DFT results

| formula | symmetry | case | method | calculated Eg [eV] | experiment |
|---|---|---|---|---|---|
| orthorhombic Zn2Co | Cmcm, No. 63 | - | r²SCAN | 0.00 | - |
| Zn4SSe3 | Cm | -1.5% biaxial strain in the (001) plane | B1WC | 2.40 | - |
| tetragonal PaI4Cl | I4/m, No. 87 | - | HSE | 2.24 | - |
| delafossite-type TaCuN2 | - | - | r²SCAN | 0.75 | band gap 1.5 eV (delafossite, powder, diffuse reflectance) |
| K2Al2As2O7 | P-3m1 | - | HSE | 5.66 | - |
| B1 AlN | - | at a pressure of 20 GPa | r²SCANh | 6.62 | AlN (hexagonal, P63mc) at ambient pressure: band gap 6.28 eV (0 K) |
| orthorhombic Ca3AsN | - | - | r²SCAN | 1.26 | - |
| tetragonal Al2ZnW | I-4m2, No. 119 | - | r²SCAN+rVV10 | 0.00 | - |